First-principles data

Experimentally, unstrained Ta2O5 (phase not stated) has a band gap of 4.0 eV. With hybrid DFT (HSE06), we obtain for Ta2O5 (ditantalum pentoxide) [Pmmn, no. 59] (+1.6% biaxial strain in the (100) plane, other dimensions held) a calculated VBM–CBM gap of 4.0 eV. With DFT (r2SCAN), we obtain for Hf2Pt9Cu [P4/mmm, no. 123] an ε2 at 0.5 eV excluding the intraband (Drude) term of 48, an ε2 at 0.75 eV excluding the intraband (Drude) term of 33, an ε2 at 1 eV excluding the intraband (Drude) term of 27, an ε2 at 1.25 eV excluding the intraband (Drude) term of 23, an ε2 at 1.5 eV excluding the intraband (Drude) term of 27 and an ε2 at 2 eV excluding the intraband (Drude) term of 37. Calculations on non-crystalline Ga0.87In0.07Sn0.06O1.53 with DFT (r2SCAN) (remark: a learned potential made the glass) yield a static dielectric constant ε0 of 11.3. Calculations on InV4Se8 [F-43m, no. 216] with DFT (r2SCAN) yield a distance to the convex hull of 0.0 meV atom⁻¹, a cohesive energy of 4.10 eV per atom and a theoretical density of 5.44 g/cc. With hybrid DFT (HSE06), we obtain for a nearest-neighbor Zn_Ga–Sn_Ga pair in monoclinic gallium sesquioxide a spin magnetic moment in the +2 charge state of 2 μ_B, a spin magnetic moment in the +1 charge state of 1 μ_B and a spin magnetic moment in the 0 charge state of 0 μ_B. Calculations on CuAuSn [I4/mmm, no. 139] (+1.5% biaxial strain in the (001) plane) with hybrid DFT (HSE06) yield a N(E) within ~0.2 eV of EF of 0.254 states/eV per atom and a mean biaxial stress (tension positive) of 2.225 GPa. With DFT (r2SCAN), we obtain for MgHf5Rh6 [Immm, no. 71] an electric field gradient Vzz at Mg of -0.36 ×10²¹ V/m², an electric field gradient asymmetry η at the magnesium nucleus of 0.47, a Mg quadrupolar coupling magnitude of 1.76 MHz and a maximum magnesium nuclear quadrupole resonance (NQR) frequency of 0.506 MHz. With DFT (r2SCAN), we obtain for YSc2 [R-3m, no. 166] a cell volume per atom of 28 Å3/atom. With hybrid DFT (HSE06), we obtain for PdAgO2 [Pmmm] (remark: without LO-TO splitting) a top zone-centre optical mode of 561 cm-1. Calculations on Al3BC3 [P63cm, no. 185] (at 300 K) with DFT (r2SCAN) yield a κL along a in a single 100 nm grain of 20 W/m-K, a b-axis lattice thermal conductivity of a single 100 nm grain of 20 W/m-K and an intragranular κ_lat along the c axis (grain size 100 nm) of 7.3 W/m-K. Calculations on the point defect V_O in Ag6W3O8(TeO3)4 [C2/c, no. 15] (site 8f at 0.21 0.06 0.34, in equilibrium with the phases into which the crystal would decompose) with r²SCAN with HSE06 band edges (remark: further charges may be stable) yield a formation energy (EF = Eg/2) of 2.27 eV. Calculations on Ba2Au3Al4Si [P-4m2, no. 115] with DFT (r2SCAN) yield an electric field gradient Vzz at Ba of -4.19 ×10²¹ V/m², an electric field gradient asymmetry η at the barium nucleus of 1, a Ba quadrupolar coupling magnitude of 23.9 MHz, a maximum barium nuclear quadrupole resonance (NQR) frequency of 13.8 MHz, an electric field gradient Vzz at Si of -4.38 ×10²¹ V/m² and an electric field gradient asymmetry η at the silicon nucleus of 0.00. With DFT (r2SCAN), we obtain for La3YSc4O12 [Pm, no. 6] a static dielectric constant κ of 29. Calculations on the point defect V_Bi in Ti2Ni2AlBi [I-42d, no. 122] with r²SCAN with HSE06 band edges yield a zero-phonon line (ZPL) for hole capture at q = 0 of 0.46 eV, a reorganisation energy λ for hole capture by a centre of charge 0 of 0.06 eV, a vertical emission energy for radiative hole capture by the 0 state of 0.40 eV and an emission FWHM at 300 K for hole capture in charge state 0 of 0.13 eV. Calculations on the point defect Ta_Hf in ferroelectric orthorhombic hafnium(IV) oxide with r²SCAN with HSE06 band edges (remark: further charges may be stable) yield a donor level (+1/0) above Ev of 4.60 eV, an acceptor level (0/-1) above Ev of 4.93 eV, an acceptor level (0/-1) below Ec of 1.15 eV, a transition level (-1/-3) above Ev of 5.20 eV and a transition level (-1/-3) below Ec of 0.88 eV. Calculations on the (101) surface plane of YbFe2Ge2 [I4/mmm, no. 139] (a half-occupied layer of Yb termination above Fe) with DFT (r2SCAN) yield a work function of 3.4 eV. With r²SCAN+rVV10, we obtain for ZrRhCuSn [F-43m, no. 216] a theoretical density of 9.43 g/cc, an E_compound − E_competing phases of 56 meV atom⁻¹ and a cohesive energy of 5.44 eV per atom. Calculations on LaCo6Si4 [P-6m2, no. 187] with DFT (r2SCAN) yield a shear modulus of 105 GPa and a Young modulus of 260 GPa. Calculations on KLiBeO2 [C2/c, no. 15] with DFT (r2SCAN) yield a theoretical density of 2.85 g/cc, an E_compound − E_competing phases of 25 meV atom⁻¹ and a cohesive energy of 4.57 eV per atom. With DFT (r2SCAN), we obtain for BaRu2Ge2 [Fddd, no. 70] an ε2 at 0.5 eV excluding the intraband (Drude) term of 37, an ε2 at 0.75 eV excluding the intraband (Drude) term of 29, an ε2 at 1 eV excluding the intraband (Drude) term of 25, an ε2 at 1.25 eV excluding the intraband (Drude) term of 18, an ε2 at 1.5 eV excluding the intraband (Drude) term of 15 and an ε2 at 2 eV excluding the intraband (Drude) term of 17. With DFT-PBEsol, we obtain for the neutral point defect v_C (site 4 of 4) in Ti5V3C4 [Cm, no. 8] (36-atom cell) a N(E) within ~0.4 eV of EF of 0.759 states/eV per atom. Calculations on Nb2Ni2Al [Cmmm, no. 65] with DFT (r2SCAN) yield an unscreened free-electron (Drude) plasma energy of 4.63 eV, a smallest eigenvalue of the unscreened plasma frequency tensor of 3.01 eV, an energy of the lowest plasmon mode of 16.69 eV, an opaque-surface solar absorptance α_sol of 40 %, a VLT (10 nm film) of 17 % and a width of the energy range where the principal components of Re ε differ in sign of 0.00 eV. With DFT (LDA), we obtain for HgZn4Te3S2 [P1, no. 1] an effective mass of electrons of 0.08 m_e. In experiments on BaAl(BO3)F2 (P-62c), the optical gap is 7.52 eV (UV absorption edge). With DFT (r2SCAN), we obtain for BaAl(BO3)F2 [P-62c] a calculated VBM–CBM gap of 7.2 eV. With r²SCAN+U, we obtain for RbNiCl3 [P63/mmc] a Ni quadrupolar coupling magnitude of 0.838 MHz, a maximum nickel nuclear quadrupole resonance (NQR) frequency of 0.419 MHz, an electric field gradient Vzz at Cl of -8.21 ×10²¹ V/m², an electric field gradient asymmetry η at the chlorine nucleus of 0.40, a Cl quadrupolar coupling magnitude of 16.2 MHz and a maximum chlorine nuclear quadrupole resonance (NQR) frequency of 8.33 MHz. With r²SCAN+rVV10, we obtain for Rb2Ge2Se5 [C2/c] a density of states effective mass for electrons of 0.42 m_e, a conduction band effective density of states Nc at 300 K of 6.9e+18 cm^-3, an energy of the next conduction band above the lowest one of 0.08 eV, a mh* of 2.1 m_e, a DOS effective mass m*_DOS (holes) of 4.4 m_e and an effective density of states at the valence band edge at 300 K of 2.3e+20 cm^-3. With DFT-PBEsol, we obtain for La2CuLiSi2 [Amm2, no. 38] a cell volume per atom of 21 Å3/atom. Calculations on BaRhPt [Imma] with DFT (r2SCAN) yield an unscreened free-electron (Drude) plasma energy of 3.97 eV, a smallest eigenvalue of the unscreened plasma frequency tensor of 3.82 eV, a −ε′/ε″ (633 nm) of 0.25, an opaque-surface solar absorptance α_sol of 43 %, a VLT (10 nm film) of 28 % and a width of the energy range where the principal components of Re ε differ in sign of 0.00 eV. Calculations on B13C4N13 [Cc, no. 9] with r²SCAN+rVV10 yield a ΔEf of -1.2 eV per atom. With Meep, on r²SCAN, we obtain for CrB-type SrSi [Cmcm] a polarization contrast ratio of the wire grid at a wavelength of 365 nm of 30.1 dB and a TM transmittance of the wire grid at 365 nm of 65 %. Calculations on the point defect S_F in Ba2WO3F4 [Cc, no. 9] (site 4a at 0.46 0.17 0.19) with hybrid DFT (HSE06) (remark: further charges may be stable) yield a transition level (+3/+1) above Ev of 2.44 eV, a transition level (+3/+1) below Ec of 2.85 eV, a transition level (+1/-1) above Ev of 3.26 eV and a transition level (+1/-1) below Ec of 2.03 eV. With DFT (r2SCAN), we obtain for Ta2AuZn [P4mm, no. 99] a small-sphere absorption in water over the 400–700 nm range of 15 μm²/μm³ and a small-sphere absorption in water over the 700–1350 nm range of 4.4 μm²/μm³.